## monoclinic La4IrNSe2 (P2/m, no. 10)
r2SCAN+rVV10 results
formation energy: -1.66 eV atom⁻¹

## tetragonal tetrasulfur dinitride (P42nm, no. 102)
r2SCAN meta-GGA results
formation energy: 0.45 eV atom⁻¹

## trigonal AgSbSe (P-3m1, no. 164)
r2SCAN+rVV10 results
formation energy: -0.10 eV atom⁻¹

## CsCl-type YAg, spin-unpolarized
r2SCAN meta-GGA results
formation energy: -0.32 eV atom⁻¹
experiment: YAg (Pm-3m): formation enthalpy = -53.6 kJ/mol, or -0.278 eV/atom